Calculated properties

Within r2SCAN, Y5RhAu9 (I4) is found to have a bulk modulus of 107 GPa.

Within r2SCAN+rVV10, ZnPd(BO3)2 (P2_1/c, monoclinic) is found to have a bulk modulus of 181 GPa.

TaMoFe4 (F-43m, cubic) was studied in r2SCAN, where its bulk modulus equals 204 GPa.

Within r2SCAN, Ge5Si11 (P1) is found to have a bulk modulus of 89 GPa.

Sr2CaPd6PtB2 (R-3m, rhombohedral) was studied in r2SCAN, where its bulk modulus equals 110 GPa.

Experimentally, BiFeO3 (R3c) has a bulk modulus of 100 GPa (powder, synchrotron XRD in a diamond anvil cell at room temperature). rhombohedral BiFeO3 (R3c, rhombohedral) was studied in r2SCAN0, Reuss's bound, as under hydrostatic pressure, where its bulk modulus equals 96 GPa.

Within r2SCAN+rVV10, Ra4Ba4PtHf7O24 (P-3m1) is found to have a bulk modulus of 151 GPa.

MnWP2 (P6_3/mmc, hexagonal) was studied in r2SCAN (remark: doubtful), where its bulk modulus equals 156 GPa.

Within r2SCAN, NaInO2 (R-3m) is found to have a bulk modulus of 105 GPa.

Pt6ZnIn (P4/mmm, tetragonal) was studied in r2SCAN, where its bulk modulus equals 227 GPa.

Within r2SCAN+rVV10, InBr2 (Pnna, orthorhombic) is found to have a bulk modulus of 16 GPa.

Within r2SCAN, Sc3V2Si3 (P6_3/mcm, hexagonal) is found to have a bulk modulus of 101 GPa.

marcasite-type RuP2 (Pnnm, orthorhombic) was studied in r2SCAN, where its bulk modulus equals 200 GPa.

MgCuAs (Pnma) was studied in r2SCAN, where its bulk modulus equals 87 GPa.

Within r2SCAN, CaZrN2 (P4/nmm, tetragonal) is found to have a bulk modulus of 122 GPa.

Ba2ZnO2Br2 (C2/m, monoclinic) was studied in HSE06, where its bulk modulus equals 34 GPa.